DFT results

We ran DFT-LDA on Mn₂Fe₅CoB₄ [Pm, monoclinic] and found that its E_f is -0.4 eV/atom.
When rutile-type silica (at 8 GPa) is calculated with rigid-ion Morse (force field), the average volume per atom is 8 Å³ per atom. In experiments on SiO2 (P42/mnm) at ambient pressure, the volume is 7.76 Å³/atom (diffraction).
We ran DFT (PBE) on OsBeSi [I4mm] and found that its average volume per atom is 11 Å³ per atom.
We ran WC on rutile SnO2 [P42/mnm] (+1.5% biaxial strain in the (110) plane) and found that its directional harmonic mean hole mass ⟨1/m_h*⟩⁻¹ is 1.331 m0.
We ran r2SCAN meta-GGA on neutral interstitial hydrogen in magnesium chromite [I4₁/amd, tetragonal] (28-atom supercell) and found that its calculated largest energy gap near the Fermi level is 0.950 eV. When MgCr2O4 (Fd-3m) is measured, the band gap is 2.98 eV (nanostructure).
We ran HSE06 hybrid DFT on LiMn₂FeO₄ [Pmn2₁, orthorhombic] and found that its maximum local magnetic moment is 4.00 μB, its saturation magnetisation μ_0M_s is 0.60 T and its magnetic energy difference ΔE = E_other − E_FM (lowest-energy other order) is -209 meV per magnetic atom.
We ran r2SCAN meta-GGA on 4H-silver [P6₃/mmc, hexagonal] (starting from the P63/mmc structure) and found that its out-of-plane (c-axis) ρλ product is 8.772 10⁻¹⁶ Ω m².
When HfTaN₂ [P-6m2, hexagonal] (at the lattice parameters of HfMoN₂) is calculated with DFT (PBEsol), the ρ(300 K) is 18 μΩ·cm.
We ran HSE06 hybrid DFT on CuAlSiSe4 [I-4] and found that its average volume per atom is 23 Å³ per atom.
When CuScPN₃ [Cc, monoclinic] is calculated with HSE06 hybrid DFT, the magnetic moment per atom is 0.0 μB per atom.
When HgHfF₆ [R-3, rhombohedral] is calculated with r2SCAN+rVV10, the average volume per atom is 15 Å³ per atom.
We ran r2SCAN meta-GGA on CoNiSnSb [P3m1, trigonal] and found that its ρ_el-ph (T = 300 K, lowest-resistivity direction) is 7.36 μΩ·cm, its resistivity anisotropy ρ_max/ρ_min is 2.61, its r2SCAN electron-phonon resistivity at 77 K in the Ziman approximation is 1.55 μΩ·cm, its phonon-limited temperature coefficient of resistivity α (r2SCAN, 300 K) is 0.358 % per K, its Drude mean free time of electrons at 300 K from the r2SCAN functional is 15.4 fs and its Drude plasma frequency calculated with r2SCAN is 5.85 eV.